Simulation summary

crystal & space group & system & functional & remark & result & experiment \\
\hline
CaLa2VO6 & P21/c & - & r²SCAN+U & - & mean local plus induced spin moment per V atom 1 μ_B & - \\
Zr6FeGaSn & P-6 & -2% biaxial strain in the (0001) plane & r2SCAN meta-GGA & - & density of electronic states g(E) within roughly 0.2 eV on either side of the Fermi level 1.135 states/eV per atom; strain energy E$_s$ 9.061 meV per atom; ⟨σ$_∥$⟩ (tension positive) -3.124 GPa & - \\
Sn$_2$TaSe$_6$ & #12 & - & r²SCAN+rVV10 & metallic, and in good metals electrons carry most of the heat & ratio of bulk to shear moduli (K/G) 1.74; longitudinal wave speed c$_L$ 2.99 km/s; shear sound velocity 1.70 km/s; Debye sound velocity v$_D$ 1.89 km/s; Debye temperature T$_D$ 190 K; κ$_{min}$ 0.41 W/(m K) & - \\
beta-NaFeO2-type MgSiN$_2$ & - & - & HSE06 hybrid DFT & - & calculated minimum direct energy gap 6.00 eV; density 3.16 g/cc; energy relative to the most stable decomposition products -215 meV per atom & density 3.12 g/cm³ (X-ray density, X-ray powder diffraction); MgSiN2 (Pna21): smallest direct gap 6.35 eV (film, optical transmittance) \\
ScSbSe & #129 & - & r2SCAN meta-GGA & - & compression modulus 60 GPa & - \\
Pd8Ga2Ge & Immm & (010) surface, 10.5 Å film & HSE06 hybrid DFT & - & work function Φ 4.84 eV & - \\
Rb$_2$MoO$_2$S$_2$ & #15 & - & HSE12s & - & calculated VBM–CBM gap 3.21 eV & - \\
Pb$_3$Ti$_2$O$_7$ & #139 & - & r2SCAN meta-GGA & - & n(Pb 6s) per atom summed over filled states 1.9; VBM-referenced center of mass of the occupied Pb 6s partial DOS -5.99 eV; n(Pb 6p) per atom summed over filled states 0.9; VBM-referenced center of mass of the occupied Pb 6p partial DOS -3.58 eV; n(Ti 3d) per atom summed over filled states 1.9; VBM-referenced center of mass of the occupied Ti 3d partial DOS -3.75 eV & - \\
Cm$_2$Br$_5$ & #11 & - & r²SCAN+rVV10 & - & ΔE$_{hull}$ 0.0 meV per atom; atomization energy per atom 4.21 eV atom⁻¹; density 7.08 g/cc; total magnetic moment 0.00 μB per formula unit; formation energy E$_f$ calculated with spin–orbit coupling (SOC) -1.938 eV atom⁻¹ & - \\
CrNbCN & #123 & H$_{N}$ defect, substituted fraction x = 1/8 & BEEF-vdW & doubtful: it includes the strain energy of another functional's geometry & substitutional energy 1.09 eV & - \\
AcScO$_3$ & #74 & - & r2SCAN meta-GGA & - & hole effective mass along a 0.87 m_e; hole effective mass along c 2.0 m_e; hole eff. mass (b direction) 2.8 m_e & - \\
MnS$_3$O$_9$ & #9 & - & r²SCAN+U shifted to the HSE06 gap & - & n (λ = 589 nm, E at 32° to c) 1.59; n (E ∥ b, λ = 589 nm) 1.64; refractive index at 589 nm in a direction 11° from the a axis 1.72 & - \\
amorphous O-Ti (33.3 at.% Ti, balance O) & - & Y$_{Ti}$ defect & HSE06 hybrid DFT & this method missed its lab check; a learned potential made the glass & 1σ site-to-site variation in the vertical trap level above E$_V$, charge state change 0 to -1 0.18 eV & - \\
ThHfN$_2$Se & #11 & - & r²SCAN shifted to the HSE06 gap & - & long-wavelength limit of the optical refractive index n$_∞$ 2.54; optical dielectric constant 6.45; real part of the complex refractive index at 589 nm 2.68; Δn(λ → ∞) 0.134; double refraction for 589 nm light 0.159; Abbe number 14 & - \\
Na$_3$AuO$_2$ & #72 & - & r2SCAN meta-GGA & - & conduction-band effective mass along c 1.0 m_e; electron effective mass along the a axis 1.2 m_e; conduction-band effective mass along b 2.4 m_e & - \\
La$_4$RhGa$_{12}$ & #229 & - & r2SCAN meta-GGA & - & free-carrier plasma energy without interband screening 3.79 eV; lowest volume plasmon energy E$_p$ 13.64 eV; −Re(ε)/Im(ε) at a wavelength of 633 nm 0.17; solar absorptance of an opaque sample 35 %; VLT (10 nm film) 15 %; average interband dielectric loss factor ε″ over the 800–2500 nm band 48 & - \\
MgNi & #194 & - & HSE06 hybrid DFT & - & calculated VBM–CBM gap 0.00 eV & - \\
SnTaMoS$_6$ & #156 & under an applied pressure of 3 GPa & PBEsol+DMFT & - & largest long-lived d-shell local moment in the paramagnetic state 0.205 μ_B; maximum equal-time d-shell moment 1.835 μ_B; effective mass enhancement 1.082 & - \\
Sc$_2$CuAl & #123 & V$_{Sc}^{0}$ defect, periodic cell with 32 atoms & DFT (PBEsol) & - & density of electronic states g(E) within roughly 0.4 eV on either side of the Fermi level 0.735 states/eV per atom & - \\
In$_2$AsP & #115 & - & r2SCAN meta-GGA & - & calculated minimum direct energy gap 0.52 eV & - \\
NbOCl$_3$ & #136 & - & r²SCAN+rVV10 shifted to the HSE06 gap & - & refractive index at 589 nm (E ⊥ c) 2.24; n (E ∥ c, λ = 589 nm) 2.28 & - \\
InF$_3$ & #167 & - & r²SCAN+D3 & - & ΔH$_f$ -2.81 eV atom⁻¹ & formation enthalpy -1189.9 kJ/mol (298 K) \\
PuPb & #65 & - & DFT (PBEsol) & - & density 14.16 g/cc; average nearest-neighbor distance 3.329 Å; a-axis lattice constant 4.760 Å; lattice parameter b 4.775 Å; unit-cell edge length c 4.654 Å; mean Pb-site bond distance (CN = 2) 3.329 Å & - \\
Na$_2$SrPuBr$_8$ & #10 & - & r²SCAN+rVV10 & - & effective mass of electrons 17.00 m_e & - \\
Mg$_3$Ir$_2$Al$_7$ & #15 & - & r2SCAN meta-GGA & - & Fermi-level DOS including spin-orbit effects 0.32 per eV per atom; cohesive energy with SOC 4.02 eV atom⁻¹ & - \\
Gd$_2$Al$_3$ & #43 & - & r2SCAN meta-GGA & - & density 5.72 g/cc; energy relative to the most stable decomposition products 53 meV per atom; atomization energy per atom 4.24 eV atom⁻¹; DOS at the Fermi level 0.58 per eV per atom & - \\
Zr$_4$AuInC$_2$ & #187 & - & r2SCAN meta-GGA & - & ΔH$_f$ -0.79 eV atom⁻¹ & - \\
Zr$_2$Ti$_5$Ni$_2$Al & #127 & - & r2SCAN meta-GGA & - & plasma energy ħω_p 2.89 eV; RMS Fermi velocity 2.51 ×10⁵ m/s; electrical resistivity times electron MFP 16.4 ×10⁻¹⁶ Ω m²; ω$_p$,min 1.54 eV; largest principal plasma frequency 4.50 eV; ρλ along the most favorable axis 7.03 ×10⁻¹⁶ Ω m² & - \\
LaMg$_{11}$Ni & #12 & - & r2SCAN meta-GGA & metallic, and in good metals electrons carry most of the heat & ratio of bulk to shear moduli (K/G) 1.65; longitudinal wave speed c$_L$ 5.51 km/s; shear sound velocity 3.19 km/s; Debye sound velocity v$_D$ 3.54 km/s; Debye temperature T$_D$ 373 K; κ$_{min}$ 0.83 W/(m K) & - \\
CrMnRuSb & F-43m & - & r2SCAN meta-GGA & - & average QTAIM atomic volume of Cr 12.0 Å^3; average QTAIM atomic volume of Mn 11.8 Å^3; average QTAIM atomic volume of Ru 18.2 Å^3; average QTAIM atomic volume of Sb 19.3 Å^3 & - \\
Y$_2$TiSnO$_6$ & #11 & - & r²SCAN+rVV10 & - & ΔH$_f$ -3.31 eV atom⁻¹ & - \\
YZnInSe3 & Cmcm & - & r²SCAN+SOC & - & intrinsic σ/τ at 900 K 0.00016 ×10¹⁸ per Ω m s & - \\